Cd₄Te₃S (P4̄3m) by DFT-LDA -> alloy formation enthalpy from the F4̄3m parent compounds CdTe and CdS 26.53 meV/atom
Ca₂SbBr (R3̄m) by r2SCAN+rVV10 -> magnetic moment per atom 0.00 μB per atom
Tl₅O₂ (R3m) by vdW-DF3-opt2 -> calculated band gap E_g 0.00 eV
Ir₈Os₃Lu₅B₂ (P6̄m2) by r2SCAN meta-GGA -> density ρ 17.36 g/cm3, decomposition energy ΔE_d (compound minus competing phases) 42 meV/atom, cohesive energy 7.12 eV per atom, density of states at the Fermi level 0.73 per eV per atom
Ru₂LaP₂ (I4/mmm) by r2SCAN meta-GGA -> enthalpy of formation -1.16 eV per atom
YSrS₂ (R3̄m) by r2SCAN meta-GGA -> magnetic moment per atom 0.00 μB per atom
MoMg₃O₆ (R3), gap: HSE06, wavelength: 589, thickness: 500 by r2SCAN with independent particles and HSE06's gap, at 589 nm -> refractive index at 589 nm (for photon energies below the direct gap) 2.21, birefringence at 589 nm (if below the direct band gap) 0.036
Fe2VSbO6 (P1) by r2SCAN+U -> calculated band gap E_g 1.35 eV
CoVO3(PO4) (P21) by r2SCAN+U -> magnetic moment per atom 0.00 μB per atom
Al₃NiIrRu (P4mm) by rSCAN -> electronic DOS in a window of about ±0.2 eV centered on the Fermi energy 0.255 states/eV per atom
AlRh₃Fe₈ (P4mm) by r2SCAN meta-GGA -> density ρ 8.62 g/cm3, decomposition energy ΔE_d (compound minus competing phases) 14 meV/atom, cohesive energy 5.06 eV per atom, density of states at the Fermi level 0.46 per eV per atom
ZnSrCl₄ (I4₁/a) by r2SCAN+rVV10 -> V/N 24.9 Å3/atom
GeSi₃ (P4̄m2) by GW (G₀W₀@PBE) -> calculated band gap E_g 0.80 eV
PbFCl-type BaHBr by DFT (PBE) -> density ρ 4.68 g/cm3, decomposition energy ΔE_d (compound minus competing phases) -34 meV/atom, cohesive energy 3.29 eV per atom [observed: density 4.73 g/cm³ (PbClF type, 298 K)]
WTaSi (Ima2) by DFT (PBEsol) -> V/N 15.1 Å3/atom
HgO (Pm-3m) by r2SCAN+rVV10 -> V/N 13.0 Å3/atom [observed: HgO (Imm2): volume 16.13 Å³/atom (diffraction)]
AcBa₂N₂Cl (P3̄m1) by HSE06 hybrid DFT -> calculated smallest valence-to-conduction band separation at the same k-point 1.40 eV, calculated E_g^SOC 1.27 eV
half-Heusler PtHfGe (F4̄3m) by DFT (PBEsol) (remark: without LO-TO splitting) -> maximum zone-center phonon frequency (no LO-TO splitting) 184 cm-1
Ba3LuSb2O9 (Immm) by PBE0 -> magnetic moment per atom 0.00 μB per atom
GdBiCr2O6 (Pmc21) by r2SCAN meta-GGA -> compression modulus 196 GPa
Y3ScNi4Bi4 (P-43m) by DFT (PBEsol) -> density ρ 9.011 g/cm3, avg. NN distance r_NN 2.725 angstrom, a-axis length 6.339 angstrom, average distance from Y to its 4 nearest neighbors 2.766 angstrom, average distance from Sc to its 4 nearest neighbors 2.683 angstrom
AlGaAs₂ (P1), substitutional Si on the Ga site (site 1 of 3), substitution level 1/6 by DFT-LDA -> a-axis length 4.013 angstrom, b 6.486 angstrom, c 10.39 angstrom, mean dopant–neighbour distance over the 4 closest atoms 2.391 angstrom, relative change in mean atomic volume -0.003 %
Al₃As₂Sb (Imm2), neutral Sb-site vacancy, 30-atom supercell by LAK -> largest single-site spin moment (m_max) 0.073 μB
CdZnHf4O10 (Amm2) by HSE06@PBE -> calculated minimum direct energy gap 5.307 eV
LiZr3P4 (Pm-3m) by isotropic Eliashberg theory in PBEsol -> isotropic Migdal–Eliashberg critical temperature 0.6 K
AgK₂BSe₄ (P1̄) by r2SCAN+rVV10 -> density ρ 3.35 g/cm3, cohesive energy 3.41 eV per atom
MoVMg₂O₆ (P2₁/c) by r2SCAN meta-GGA -> maximum local magnetic moment 1.35 μB, magnetisation μ_0M 0.00 T, energy of the lowest non-ferromagnetic order relative to the ferromagnetic state -22 meV per magnetic atom
Ti₉O (C2/m) by DFT (PBE) -> enthalpy of formation -0.55 eV per atom
Cu₃Na₂KSb₂ (R3̄m) by r2SCAN meta-GGA -> magnetic moment per atom 0.00 μB per atom
K₂IF₂ (I4/mmm) by r2SCAN+rVV10 -> density ρ 3.45 g/cm3, cohesive energy 3.34 eV per atom
NiBaSb (P6₃/mmc) by r2SCAN+rVV10 -> V/N 27.6 Å3/atom
YOBr (P4/nmm) by r2SCAN+D4 -> interlayer sliding barrier 5.14 meV/Å^2, energy barrier for interlayer sliding at the more resistant gap if two exist 5.14 meV/Å^2